Computed values

r2SCANh gives barium metaniobate in C222_1 a magnetic moment of 0.0 μB per atom.

rSCAN predicts that SrFeAlSe4 (strontium iron aluminum selenide) in P4/nbm has a magnetic moment of 0.7 μB per atom.

r2SCAN+rVV10 gives V(CN2)F in Cmcm a magnetic moment of 0.0 μB per atom.

r2SCAN meta-GGA predicts that LaMnNi2 in P63/mmc has a magnetic moment of 0.0 μB per atom.

r2SCAN+rVV10 gives Tl3NpSe3 (thallium neptunium selenide) in P2_1/m a magnetic moment of 0.6 μB per atom.

r2SCAN meta-GGA predicts that Cs2I (cesium iodide) in P4_2/mnm has a magnetic moment of 0.2 μB per atom.

r2SCAN meta-GGA gives LaGaTeO6 in Pna21 a magnetic moment of 0.0 μB per atom.

r2SCAN-L predicts that VCrMnGe in F-43m (-3.6% uniaxial strain along [110], other dimensions held) (remark: doubtful) has a magnetic moment of 0.5 μB per atom.

r2SCAN meta-GGA predicts that NaScNp2O8 in Cmmm has a magnetic moment of 0.0 μB per atom.

r2SCAN meta-GGA gives RuCo3Ni3 intermetallic in R3m a magnetic moment of 1.2 μB per atom.

r2SCAN+rVV10 gives KTl2RuBr8 (potassium thallium ruthenium bromide) in P2/m a magnetic moment of 0.0 μB per atom.

r2SCAN+U predicts that NiS2O7 in P2_1 has a magnetic moment of 0.0 μB per atom.

SCAN+rVV10 predicts that NbCr3C4 in Pm-3m (-2% biaxial strain in the (001) plane) has a magnetic moment of 0.8 μB per atom.

r2SCAN+U+rVV10 gives CdMn3I8 (cadmium manganese iodide) in R-3m a magnetic moment of 0.0 μB per atom.

r2SCAN meta-GGA predicts that Ca2InPN4 in Pmn2_1 has a magnetic moment of 0.0 μB per atom.

revPBE gives titanium monoboride in Pnma a magnetic moment of 0.0 μB per atom.

HSE06 hybrid DFT predicts that BaTi(AsO4)2 in C2/m has a magnetic moment of 0.0 μB per atom.

r2SCAN meta-GGA gives AgNi2Cu2 intermetallic in Fmm2 a magnetic moment of 0.3 μB per atom.

r2SCAN+rVV10 predicts that NaRuCl5 (sodium ruthenium chloride) in C2/c has a magnetic moment of 0.0 μB per atom.

r2SCAN meta-GGA gives CaIr2P2 (calcium iridium phosphide) in P3_221 a magnetic moment of 0.0 μB per atom.

r2SCAN meta-GGA predicts that the (10-10) surface plane of GdPdSb (gadolinium palladium antimonide) in P6_3mc (11.8 Å thick layer) has a magnetic moment of 2.3 μB per atom.

r2SCAN meta-GGA predicts that Rb3GaO3 (rubidium gallium oxide) in C2/m has a magnetic moment of 0.0 μB per atom.

r2SCAN meta-GGA gives CsBaBi2Nb3O12 in Cm a magnetic moment of 0.0 μB per atom.

DFT (PBEsol) predicts that Ru2Cu2Co intermetallic in Immm has a magnetic moment of 0.2 μB per atom.

r2SCAN+rVV10 gives Cs2NpI5Br in I4mm a magnetic moment of 0.0 μB per atom.

HSEsol predicts that MnAsSe4 in P-1 has a magnetic moment of 0.4 μB per atom.

optPBE-vdW gives the (100) surface of RhCo2 in P4/nmm (3.9 Å film) a magnetic moment of 1.3 μB per atom.

HSE06 hybrid DFT predicts that RbPO3 in Pnma has a magnetic moment of 0.0 μB per atom.

r2SCAN meta-GGA predicts that Fe2CoGe in P4/mmm (on the lattice of Fe2SiGe) has a magnetic moment of 1.7 μB per atom. Measurements on unstrained Fe2CoGe (F-43m) find a saturation moment per atom of 1.35 μB (polycrystal, 5 K, SQUID magnetometry at 5 T).

r2SCAN meta-GGA predicts that MnAu2Sn3 intermetallic in C222_1 has a magnetic moment of 0.7 μB per atom.

r2SCAN meta-GGA gives Ta6FeGa2 intermetallic in P-62m a magnetic moment of 0.0 μB per atom.

r2SCAN+U predicts that AgMnVSe4 (silver manganese vanadium selenide) in Imma has a magnetic moment of 0.7 μB per atom.